crystal; symmetry; case; functional; remark; result; experiment
NiLu2S4; Fd-3m; -; MS-PBEl; not the ground state; magnetic moment 0.29 μB/atom; -
La4BiAs2Te; Imma; -; PET-OMat-S (machine-learned potential); -; formation energy -1.45 eV/atom; -
Gd4GeO8; Pnma; -; r2SCAN; -; volume 14.1 Å³/atom; -
Zr2Pd3Al; P63/mmc; -; r2SCAN; -; "absorption of a small sphere in water (400 to 700 nm) 16 μm²/μm³; absorption of a small sphere in water (700 to 1350 nm) 4.4 μm²/μm³"; -
orthorhombic TaIrTe4(001) covered by tetragonal Sn(100); -; -; r²SCAN+rVV10; -; "work of separation 0.465 J/m²; shortest distance across 3.37 Å; contact potential -0.445 eV"; -
C4H10CuN2O4; C2/m; -; r²SCAN+rVV10; -; "electron mass (at 3° from a) 14 m_e; electron mass (along b) 42 m_e"; -
BeP2; P21/c; -; HSE06 with spin–orbit coupling; -; undoped Seebeck coefficient (900 K) 0 μV/K; -
beta-tripotassium hexafluoroaluminate; -; -; PET-OMATPES (a learned potential that was trained on r²SCAN), at its own relaxed structure and not DFT's; -; volume 15.0 Å³/atom; -
CaZn2TeO6; R3; -; r2SCAN; -; "vibrational free energy (50 K) 65 meV/atom; vibrational free energy (100 K) 63 meV/atom; vibrational free energy (200 K) 53 meV/atom; vibrational free energy (298 K) 35 meV/atom; vibrational free energy (600 K) -55 meV/atom; vibrational free energy (1000 K) -230 meV/atom"; -
C15H12MoN2O6; P-1; -; r²SCAN+rVV10; -; "electrons per atom (filled shells, N 2p) 3.3; band centre from the valence band top (filled shells, N 2p) -5.01 eV; electrons per atom (filled shells, H 1s) 0.6; band centre from the valence band top (filled shells, H 1s) -6.18 eV; electrons per atom (filled shells, Mo 4d) 3.5; band centre from the valence band top (filled shells, Mo 4d) -5.76 eV"; -
LaAgPt2Al2; Cccm; -; PBEsol+SOC; doubtful: it includes the strain energy of another functional's geometry; energy of mixing from LaAg3Al2 and LaPt3Al2 in the P6/mmm structure 25.40 meV/atom; -
Sc4Bi2SbSe; P2/m; -; r²SCAN+rVV10; -; "shear modulus 43.3 GPa; Young's modulus 108 GPa; Poisson ratio 0.25; density 6.72 g/cm³; hydrostatic bulk modulus 71.9 GPa; universal anisotropy index 0.85"; -
MnCo3Ni4Al8; I4/mmm; -; rVV10; -; bulk modulus 166 GPa; -
cadmium germanium nitride; Pna21; -; derived from G0W0 from HSE06; -; widening of HSE06's gap by G0W0 0.40 eV; -
Zr2VZnN; P4/mmm; -; r2SCAN; -; "quadrupole coupling size (V) 14.8 MHz; highest NQR line (V) 3.18 MHz; field gradient Vzz (Zn) -0.70 ×10²¹ V/m²; field gradient's asymmetry (Zn) 0.00; quadrupole coupling size (Zn) 2.06 MHz; highest NQR line (Zn) 0.619 MHz"; -
Ti2Ni2Pd2InAl; P-4m2; -; r2SCAN; -; "electrons per atom (filled shells, Ti 3d) 2.8; band centre from the Fermi level (filled shells, Ti 3d) -2.30 eV; electrons per atom (filled shells, Ni 3d) 8.9; band centre from the Fermi level (filled shells, Ni 3d) -1.96 eV; electrons per atom (filled shells, Pd 4d) 9.2; band centre from the Fermi level (filled shells, Pd 4d) -4.10 eV"; -
sodium tetrahydridogallate; Cmcm; -; r²SCAN with spin–orbit coupling; -; "valence spin splitting 0.00 meV; valence spin splitting coefficient α 0.00 eV Å; conduction spin splitting 0.00 meV; conduction spin splitting coefficient α 0.00 eV Å"; -
CaLa2GeO6; P21/c; -; r2SCAN; -; formation energy -3.13 eV/atom; -
CeNiSn3; Cmmm; -; r2SCAN; -; magnetic moment 0.00 μB/atom; -
C8H11Cl2O2PPd; P-1; -; r²SCAN with spin–orbit coupling; -; r2SCAN gap with the coupling 2.57 eV; -
β-(Al0.625Ga0.375)2O3/β-Al0.75In0.25GaO3, (010) orientation, at the in-plane lattice constant of β-Ga2O3; -; -; a dielectric-dependent hybrid with spin–orbit coupling; -; "electron barrier from the first layer into the second -0.772 eV; calculated first layer's gap 6.37 eV; calculated second layer's gap 5.54 eV"; -
Zn(HSO4)2; P21/c; -; HSE06; -; "calculated least direct gap 7.12 eV; calculated band gap with spin-orbit coupling 7.12 eV"; -
BaCu8P4; I4/m; -; r2SCAN; -; "field gradient Vzz (Ba) 7.68 ×10²¹ V/m²; field gradient's asymmetry (Ba) 0.00; quadrupole coupling size (Ba) 43.8 MHz; highest NQR line (Ba) 21.9 MHz; field gradient Vzz (P) -1.47 ×10²¹ V/m²; field gradient's asymmetry (P) 0.68"; -
InGaAlSb3; Imm2; -; r²SCAN+rVV10; -; volume 30.7 Å³/atom; -
Ba2GaTaO6; Fm-3m; neutral Ba vacancy, Ba-rich; r2SCAN; -; "unrelaxed formation energy 10.58 eV; change of net moment 0.0 μB"; -
K5Pb2S5; C2/m; -; r²SCAN+rVV10; -; "interband ε2 (3 eV) 2.2; interband ε2 (5 eV) 5.2"; -
alpha-stannous sulfide; -; selenium at the sulfur position (Se_S), on 1 of 16 sublattice sites; r²SCANh; -; "calculated widest gap near the Fermi level 1.538 eV; calculated gap between filled and empty levels 1.538 eV"; undoped SnS (alpha-SnS, orthorhombic Pnma): band gap = 1.05 eV
ZrCrGe; P-62m; -; r2SCAN; -; "magnetisation 0.48 T; spin polarisation at Fermi level -29 %"; -
BaZnFeF7; P21/c; -; r²SCAN+U; -; "energy above hull 0.0 meV/atom; density 4.93 g/cm³"; -
Y2Ru2Zn2C; C2/m; -; r2SCAN; -; "interband ε2 (0.5 eV) 46; interband ε2 (0.75 eV) 39; interband ε2 (1 eV) 34; interband ε2 (1.25 eV) 28; interband ε2 (1.5 eV) 22; interband ε2 (2 eV) 20"; -
α-Ta2C; P-3m1; -; r²SCAN-L; -; formation energy -0.62 eV/atom; formation enthalpy = -200.4 kJ/mol (powder, 298 K, torsion-effusion CO equilibrium pressures at 1740-1900 K)
a-Ga14As41Te45 (at.%); -; -; a learned potential; -; "density 5.136 g/cm³; number density 31.592 atoms/nm³; mean coordination 2.808"; -